Simulation summary

## Pb2Cu(OH)4Cl2 (space group P4mm), (102) surface, ending in 2 H over Cl, from the bulk band edges
HSE06 results
surface EA: 3.0 eV

## V5Ni7 (space group C2/m, #12)
r2SCAN results
cell volume per atom: 11 Å³/atom

## Ho2O2(CN2) (space group P-3m1, #164), holes
r²SCAN with spin–orbit coupling results
thermopower S with 1e+18 carriers/cm³ at room temperature: 722 μV K⁻¹
thermopower S with 1e+19 carriers/cm³ at room temperature: 524 μV K⁻¹
thermopower S with 1e+20 carriers/cm³ at room temperature: 326 μV K⁻¹
thermopower S with 1e+21 carriers/cm³ at room temperature: 137 μV K⁻¹

## lanthanum borogermanate stillwellite (space group P31, #144)
r2SCAN results
P_sp: 4.5 μC cm⁻²
switching energy barrier ΔE (upper limit): 3.9 meV/atom
polar double-well depth (upper bound): 3.9 meV/atom
upper bound on the theoretical polarization switching field: 19.8 MV/cm
nonpolar reference energy per atom above the polar state: 3.9 meV/atom

## VGe2 (space group P6222), (0001) surface, ending in VGe2 over VGe2
r2SCAN results
atom-projected moment m of the V atoms closest to the surface: 1.85 μB

## Ta2Mo3S5Se5 (space group P1, #1), antimony incorporated on the molybdenum sublattice (SbMo) (next to 4 S and 2 Se), 1 out of 6
r²SCAN+rVV10 results
ΔE_sub: 4.3 eV

## VS2I2 (space group P-1, #2)
r²SCAN+rVV10 results
m*_h (10° off [01−1]): 2.6 m₀
m*_h (7° off [1−1−1]): 4.0 m₀
effective mass of holes at 26° to the ac-plane normal: 6.4 m₀

## NaAg2CuF6 (space group P21/c)
r²SCAN+U results
E_hull: 37 meV/atom
D_calc: 5.41 g/cm3

## La2ZnPdO6 (space group P21/c), Zn on La's site
r²SCAN with HSE06 band edges results
full width at half maximum of the emission band at room temperature for electron capture at charge 0: 0.44 eV

## Na3Cu3As2 (space group R-3m, #166)
r2SCAN results
E_hull: 0.0 meV/atom
atomisation energy per atom: 2.96 eV/atom
D_calc: 4.40 g/cm3

## Fe2MoSi (space group P4/mmm, #123)
r2SCAN results
interband ε_2 averaged over 800–2500 nm: 40

## Mg6Ag5Sn (space group Immm, #71), Mössbauer signal from 119Sn nuclei
r2SCAN results
Sn isomer shift relative to CaSnO3 or SnO2: 2.17 mm/s

## Sr2Ca2BiSbO (space group I4mm, #107)
r²SCAN and r²SCAN+rVV10 results
ω_LO,max: 338 cm-1

## Rb3Zn2NiF9 (space group P-3m1, #164)
r²SCAN+U results
average Bader volume per Rb atom: 21.3 Å³
average Bader volume per Zn atom: 8.6 Å³
average Bader volume per Ni atom: 8.8 Å³
average Bader volume per F atom: 12.9 Å³

## C10H10Na2O8S2 (space group P21/c, #14), nitrogen incorporated on the oxygen sublattice (NO), atomic position 4e: 0.18, 0.61, 0.84
DD-RSH-CAM results
E(1+/0) - E_VBM: 1.56 eV
E_CBM - E(1+/0): 3.88 eV
E(0/1−) - E_VBM: 3.46 eV
E_CBM - E(0/1−): 1.99 eV

## AuGaS2 (space group Cc, #9)
PET-MAD-S 1.6+D3(BJ) (machine-learned potential) results
compression modulus: 36 GPa

## Sc3MnC3 (space group Cmcm, #63)
r2SCAN results
cell volume per atom: 13 Å³/atom

## BiCoSbO6 (space group P42nm)
r²SCAN+U results
magnitude of the spin contribution to the cobalt magnetic moment in the presence of SOC: 2.62 μB

## Sr3AlSb3 (space group Cmce, #64), T = 600 K
r²SCAN+rVV10 results
size of cubic forces relative to harmonic forces in per cent for classical thermal motion: 28
four-phonon percentage of the total scattering rate of heat-carrying phonons: 12
percentage of κ_lat carried by phonon coherences: 23

## (001) Sc4ZrO surface (space group C2/c, #15), a half-occupied layer of O termination above Sc
r2SCAN results
E_surf: 1.4 J m⁻²

## RbCeMgTe3 (space group Cmcm, #63)
r²SCAN+rVV10 results
E_hull: 11 meV/atom
atomisation energy per atom: 3.86 eV/atom
D_calc: 4.70 g/cm3
ΔH_f (incl. SOC): -1.433 eV/atom

## low-pressure magnesium boron nitride
PBEsol results
lowest optical-branch frequency at the BZ center (negative for an imaginary mode): 49.23 cm-1

## Cu2MnSnTe2Se2 (space group C2)
r²SCAN+rVV10 shifted to the HSE06 gap results
calculated absorption onset energy minus bandgap: 0.03 eV
threshold energy for direct absorption of 10 per micrometer: 1.46 eV
optical absorption coefficient for vertical transitions at a wavelength of 589 nm: 20 per μm
limiting efficiency of a 0.5-micrometre-thick solar cell based on the direct absorption spectrum: 25.4 %

## RhAgZn2 (space group P4/mmm, #123)
r2SCAN results
remark: metallic, and in good metals electrons carry most of the heat
K/μ: 2.51
longitudinal speed of sound: 4.84 km s⁻¹
speed of sound (transverse waves): 2.47 km s⁻¹
average sound velocity: 2.77 km s⁻¹
T_D: 340 K
minimum lattice thermal conductivity κ_min: 0.93 W m⁻¹ K⁻¹

## Zn3Ga (space group I4/mmm, #139)
r2SCAN results
real part of the dielectric function at 633 nm: -29
imaginary dielectric function ε_2(633 nm): 11

## CeRu4Sn6 (space group I-42m)
r2SCAN results
electronic density of states at the Fermi level N(E_F): 0.46 per eV per atom

## lithium thiogermanate (space group Pnma, #62)
r²SCAN+rVV10 results
cell volume per atom: 18 Å³/atom
experimental value: volume 18.59 Å³/atom (diffraction)

## SrCaCuF6 (space group P-31c, #163)
HSE06 results
magnitude of the largest Cu magnetic moment within atomic spheres: 0.83 μB

## hexagonal InGaO3, gallium vacancy (VGa)
r²SCAN with HSE06 band edges results
no-phonon line energy for hole trapping by the defect in charge state -1: 1.64 eV
structural relaxation energy after a defect of charge -1 captures a hole: 0.90 eV
average phonon energy for hole capture in charge state -1: 19 meV
lower bound on the Huang–Rhys factor S for hole capture in charge state -1: 47.2
classical hole capture barrier (q = -1): 0.15 eV
emission maximum assuming radiative hole capture by a center of charge -1: 0.74 eV

## PtVMoTe6 (space group Cm, #8)
rev-vdW-DF2 results
cell volume per atom: 25 Å³/atom

## Cs2KYbF6 (space group Fm-3m, #225)
HSE06 results
calculated smallest direct band-gap energy E_g,dir: 6.81 eV

## SrCa3Ir2Ag2N2 (space group Cmmm, #65)
LDA results
remark: doubtful: it includes the strain energy of another functional's geometry
relative energy vs. Fmmm ordering: -10.58 meV/atom